Q: What does DFT-r2SCAN give for tetragonal intermetallic Mn₃Fe₄Pd (#99)?
A: The density is 7.73 g/cm³, the energy above competing phases is 125 meV/atom, the cohesive energy is 4.07 eV/atom and the states at Fermi level is 0.56 per eV per atom.

Task: estimate the DFT-r2SCAN result for interstitial S diffusion in ZnO (zinc oxide) (charge state 0) (remark: this method missed its lab check).
Answer: migration barrier (in all three dimensions) 0.77 eV

Task: estimate the DFT-r2SCAN result for orthorhombic intermetallic ScSn (#63).
Answer: field gradient Vzz (Sc) -0.19 ×10²¹ V/m², field gradient's asymmetry (Sc) 0.18, quadrupole coupling size (Sc) 0.998 MHz, highest NQR line (Sc) 0.213 MHz, field gradient Vzz (Sn) -11.9 ×10²¹ V/m² and field gradient's asymmetry (Sn) 0.57

Q: What does DFT-r2SCAN give for GaAl3P4 (P-43m) (at 300 K)?
A: The lattice thermal conductivity is 49 W/(m K), the isotopically pure lattice thermal conductivity is 50 W/(m K), the lattice thermal conductivity in 100 nm grains is 18 W/(m K), the lattice thermal diffusivity is 29 mm²/s, the isochoric heat capacity is 1.68 MJ/(m³ K) and the heat capacity weighted anharmonic linewidth percent of frequency is 0.36.

Q: What does DFT-r2SCAN give for triclinic Li₂PuAlH₈ (lithium plutonium aluminum hydride) (#2)?
A: The sizes of spin moments (with spin-orbit coupling, Pu) is 4.10 μB.

Q: What does DFT-r2SCAN give for orthorhombic MgSnN₂?
A: The band gap's slope at 300 K is -0.39 meV/K, the band gap's zero point shift is -208 meV, the band gap's shift at 300 K is -271 meV, the band gap's change from 0 to 300 K is -63 meV and the mean electronic permittivity is 5.50.

Q: What does vdW-DF give for monoclinic AgAuTe₂ (silver gold telluride) (#12)?
A: The lowest optical phonon at the zone centre (negative if imaginary) is 47.53 cm⁻¹.

Task: estimate the DD-RSH-CAM result for O vacancy in Zn2OS (I-42d) (remark: further charges may be stable).
Answer: transition level above valence band (+2/0) 1.87 eV and transition level below conduction band (+2/0) 1.47 eV

Task: estimate the r2SCAN with HSE06 band edges result for F on O's site in Ca4Nb2O9 (P21/c) (site 4e at 0.17 0.17 0.55) (remark: further charges may be stable).
Answer: transition level above valence band (+1/0) 4.27 eV

Task: estimate the DFT-r2SCAN result for monoclinic Bi6 Hf1 O16 P2 (#5).
Answer: largest longitudinal e 1.95 C/m², size of hydrostatic d 19.1 pC/N, largest thickness coupling k2 8.1 %, largest shear thickness coupling k2 10.6 %, largest clamped film e31f 1.07 C/m² and largest harvesting figure 3.0 GPa

Q: What does DFT-r2SCAN give for orthorhombic intermetallic Pd₂Cu₃Au (#65)?
A: The mean interband ε2 from 800 to 2500 nm is 26.

Task: estimate the DFT-r2SCAN result for N on O's site next to a vacancy of O in hexagonal La2O3 (P-3m1) (remark: N_O–v_O(+7) has rearranged away from the named sites; N_O–v_O(+7) may not be converged; the host may rearrange around N_O(+5); N_O(+5) may not be converged; a level of N_O–v_O may be missing).
Answer: binding energy (positive if they attract) (N_O(+5) + v_O(+2) → N_O–v_O(+7)) -0.85 eV

Q: What does DFT-r2SCAN give for monoclinic Mg1 O4 S4 Zn7 (#8)?
A: The density is 4.543 g/cm³, the mean distance to the nearest neighbour is 2.069 Å, the lattice constant a is 12.08 Å, the lattice constant b is 7.082 Å, the lattice constant c is 5.762 Å and the β of the conventional cell is 90.46 °.

Q: What does DFT-r2SCAN give for the (110) facet of monoclinic Sc3 Se2 Si1 (#15) (a half layer of Sc termination above Se)?
A: The work function is 3.15 eV.

Task: estimate the r2SCAN+U result for MgVO3 (Pnma).
Answer: largest spin moment within a sphere 0.78 μB, mean spin splitting in the top 1 eV of filled states 0.012 eV, mean spin splitting in the bottom 1 eV of empty states 0.008 eV and best other order less best altermagnet 6.5 meV per magnetic atom

Q: What does DFT-r2SCAN give for SrAl2As2O7 (R32) (at 300 K)?
A: The cubic forces at classical thermal displacements percent of harmonic is 15, the four phonon percent of heat carrying phonons scattering is 11 and the tunnelling percent of conductivity is 5.

Task: estimate the DFT-r2SCAN result for triclinic B1 Cd1 Li1 O3 (#2).
Answer: volume 10.9 Å³/atom
When B1 Cd1 Li1 O3 (P-1) is measured, the volume is 10.99 Å³/atom (diffraction).

Q: What does r2SCAN+rVV10 give for monoclinic Bi1 La4 P1 Te2 (#10)?
A: The states at the Fermi level per eV per atom of its element (La 5d) is 0.71, the states at the Fermi level per eV per atom of its element (La 4f) is 0.11, the states at the Fermi level per eV per atom of its element (Bi 6s) is 0.002, the states at the Fermi level per eV per atom of its element (Bi 6p) is 0.099, the states at the Fermi level per eV per atom of its element (P 3p) is 0.052 and the states at the Fermi level per eV per atom of its element (Te 5s) is 0.003.

Task: estimate the DFT (LDA) result for monoclinic As1 B2 Ga2 P1 Sb2 (#5).
Answer: energy of mixing from GaBPSb and GaBAsSb in the I212121 structure -3.371 meV/atom

Task: estimate the SevenNet-l3i5 (machine-learned potential) result for LiNa2F6 (P321) (remark: doubtful: it relaxed to a cell whose proportions differ from the given one's by over 8%).
Answer: formation energy -1.71 eV/atom

Q: What does DFT-PBEsol give for cubic KNa₂As (potassium sodium arsenide) (#225)?
A: The elastic constant C44 is 16.82 GPa, the Poisson's ratio (Hill average) is 0.243, the longitudinal speed of sound in a polycrystal is 3.933 km/s, the transverse speed of sound in a polycrystal is 2.291 km/s and the elastic Debye temperature is 260.3 K.

Task: estimate the DFT-HSE06 result for orthorhombic Y₂GaGe (yttrium gallium germanide) (#38).
Answer: theoretical band gap 0.00 eV

Task: estimate the r2SCAN+rVV10 result for monoclinic As1 Ba6 Bi2 P1 (#14).
Answer: electrons per atom (filled shells, Ba 5p) 6.0, band centre from the valence band top (filled shells, Ba 5p) -13.23 eV, electrons per atom (filled shells, Bi 6s) 1.8, band centre from the valence band top (filled shells, Bi 6s) -9.25 eV, electrons per atom (filled shells, Bi 6p) 4.9 and band centre from the valence band top (filled shells, Bi 6p) -0.71 eV

Task: estimate the an optimally tuned hybrid with spin-orbit coupling result for tetragonal SrBe₂N₂ (strontium beryllium nitride) (#140).
Answer: theoretical band gap 3.58 eV